phonons alone in PBEsol, at 300 K run on La2Cd3Sn [P3m1] finished: electron λ_mfp(300 K) = 16.4 nm
HSE06 run on tetragonal copper(I) sulfate (Cu2SO4) [P-42_1c] finished: calculated smallest valence-to-conduction band separation at the same k-point = 3.49 eV
r2SCAN run on KSnSb [P63mc], on the lattice of KSnAs finished: calculated direct gap Eg,dir = 1.769 eV
WC run on tetragonal LiAg3 [I4/mmm] finished: electronic density of states near the Fermi level (within about 0.4 eV) = 0.278 states/eV per atom
RPBE run on cubic strontium iodide (SrI2) [Fm-3m] finished: volume per atom = 46.8 Å3/atom; vs observed: SrI2 (Pbca): volume 41.45 Å³/atom (diffraction)
r2SCAN run on tetragonal CoScN [P4/nmm] finished: E_form = -1.23 eV per atom
r2SCAN run on tetragonal NaMg2CdIn2 [P4/mmm] finished: r2SCAN square-wire resistivity ρ (w = 8 nm, T = 300 K) = 12.9 μΩ·cm
vdW-DF-cx run on orthorhombic distrontium cuprate (Sr2CuO3) [Immm] finished: maximum local moment m_max = 0.21 Bohr magnetons, μ0M = 0.00 T, energy of the lowest non-ferromagnetic order relative to the ferromagnetic state = -9 meV per magnetic atom; vs observed: ordered moment 0.06 μB (orthorhombic chain cuprate, single crystal, for Cu, muon spin rotation and neutron diffraction)